DFT results

Al7Pd2Y3 in R-3m
functional: r²SCAN
ε_2 at 3 eV excluding the intraband (Drude) term: 17
ε_2 at 5 eV excluding the intraband (Drude) term: 7.1

Mn3Ir3CrV in P-6m2, uniaxially strained by -1% along [11-20]
functional: GGA-PBEsol
frequency of the lowest Γ-point optical mode (negative values denote imaginary frequencies): 103.9 cm⁻¹

CuAu-ordered AlGaAs2
functional: r²SCAN
ΔE_f: -0.54 eV per atom

AgCe3SiS7 in P63, for T = 300 K
functional: r²SCAN
frequency at 50% cumulative lattice thermal conductivity: 42 cm⁻¹
frequency at 90% cumulative lattice thermal conductivity: 95 cm⁻¹

AuAg2K3As2 in C2/m, -1.2% biaxial strain parallel to (001)
functional: PET-OMat-S (machine-learned potential)
E_strained − E_unstrained: 0.871 meV/atom
average in-plane stress (tensile positive): -0.407 GPa

NaAg7Cd16Al8S32 in I-42m
functional: r2SCANh
atomic volume: 23.3 A^3/atom

InIrNi2B in P4/mmm
functional: r²SCAN
average partial charge on nickel by Bader partitioning: 0.07 e
average partial charge on iridium by Bader partitioning: -0.76 e
average partial charge on indium by Bader partitioning: 0.81 e
average partial charge on boron by Bader partitioning: -0.19 e

WO2(TeO3) in Cc
functional: r²SCAN
dE_g/dP: -73.9 meV/GPa
computed band gap volume deformation potential: 3.52 eV
computed hydrostatic deformation potential of the lowest direct gap (dE/d ln V): 2.76 eV
modulus of hydrostatic compression: 47.6 GPa

GaV7 in I4/mmm
functional: r²SCAN
ΔE_f: -0.11 eV per atom

MnCa6O8 in Fm-3m
functional: r2SCAN+U
spacing between the uppermost valence band and the next one of like spin: 0.00 eV

MnP-type ZrTe
functional: r²SCAN
atomic volume: 24.8 A^3/atom
measured: volume 24.20 Å³/atom (293 K, diffraction)

CrYF7 in P21/c
functional: r2SCAN+U
N_v at 300 K: 8.6e+20 per cm³
spacing between the uppermost valence band and the next one of like spin: 0.00 eV
energy separation between the spin-up and spin-down valence-band maxima: 1.25 eV

WTiO3 in C2/m, (100) facet, 5.2 Å thick film
functional: HSE06
average DOS within approximately ±0.2 eV of the Fermi level: 0.324 states/eV per atom

PtZnO3 in R-3, for T = 300 K
functional: r²SCAN
lattice component of thermal conductivity (κ_l): 13 W m⁻¹ K⁻¹
isotopically pure κ_ph: 13 W m⁻¹ K⁻¹
phonon thermal conductivity for a grain size of 100 nm: 7.3 W m⁻¹ K⁻¹
lattice thermal diffusivity α_L: 4.4 mm²/s
volumetric heat capacity at constant volume: 2.88 MJ/(m³ K)
heat-capacity-weighted anharmonic phonon linewidth as a percentage of frequency: 1.0

K2Sb4S7 in C2/c
functional: HSE06
computed bandgap energy: 2.08 eV

LuNi2Si2 in I4/mmm
functional: r²SCAN
B_0: 153 GPa

IrMn3Zr4 in P2/m
functional: r²SCAN
ΔE_f: -0.26 eV per atom

CrPd12In3 in P4/mmm
functional: r²SCAN
Fermi-level DOS projected onto Cr 3d orbitals (per eV per Cr atom): 1.10
Fermi-level DOS projected onto Pd 4d orbitals (per eV per Pd atom): 0.73
Fermi-level DOS projected onto In 5s orbitals (per eV per In atom): 0.14
Fermi-level DOS projected onto In 5p orbitals (per eV per In atom): 0.14

Nb2YO5N in P1
functional: r²SCAN
E_hull: 59 meV/atom
cohesive energy: 6.91 eV per atom
ρ: 5.55 g/cm3

Mg6SeTe5 in R3, +2% biaxial strain parallel to (10-10)
functional: GGA-PBEsol
frequency of the lowest Γ-point optical mode (negative values denote imaginary frequencies): 39.00 cm⁻¹

ZnSr2Ge2O7 in P-421m, (110) facet, top layer GeO, then 2 O, from the bulk band edges
functional: r²SCAN
surface ionization potential: 6.78 eV

Pu3AcK4O12 in I4/mmm
functional: r²SCAN
spin contribution to the total magnetic moment with SOC: 6.65 μB per formula unit

HfKH2Cl8 in P-1
functional: r2SCAN+rVV10
computed minimum direct band gap: 1.10 eV
computed electronic band gap E_g with SOC included: 1.03 eV

Ga2In2S3Se in Cm, +1% biaxial strain parallel to (100)
functional: r2SCAN+D3(BJ)
atomic volume: 25.1 A^3/atom

Hg2GeO4 in Fddd, Ge_{Hg} defect, assuming phase equilibrium with the bulk decomposition products
functional: r2SCAN+rVV10 with HSE06 band edges
remark: further charges may be stable
defect formation energy of the 0 charge state for E_F at the valence band edge: 2.81 eV

ZnAg2Hf in Fm-3m
functional: r²SCAN
Fermi-level density of states g(E_F) in the presence of SOC: 0.35 per eV per atom

Hf6CN2 in P-31m
functional: r2SCAN+SOC
average DOS within approximately ±0.2 eV of the Fermi level: 0.779 states/eV per atom

CuSmPCl in R-3m
functional: r2SCAN+rVV10
n-type DOS effective mass: 1.6 m₀
effective DOS N_c (T = 300 K): 5.1e+19 per cm³
gap to the next-higher conduction band: 0.80 eV
valence-band hole effective mass: 1.9 m₀
hole density-of-states effective mass: 3.3 m₀
N_v at 300 K: 1.5e+20 per cm³

CuYBaSe3 in Cmcm
functional: HSE06 + SOC
undoped electrical conductivity over relaxation time at 900 K: 0.00013 ×10¹⁸ per Ω m s

CaCuIrO5 in P1
functional: r²SCAN
computed bandgap energy: 0.00 eV

TiPdZn2 in F-43m, (110) surface, 6.5 Å film
functional: r²SCAN
surface formation energy: 1.65 J m-2

Cu2Ge3O8 in C2/m, for T = 600 K
functional: r²SCAN
median free path ℓ of the phonons that carry heat: 24 nm
median phonon group velocity (heat-carrying modes): 3.7 km s⁻¹
κ-weighted median phonon relaxation time: 6.0 ps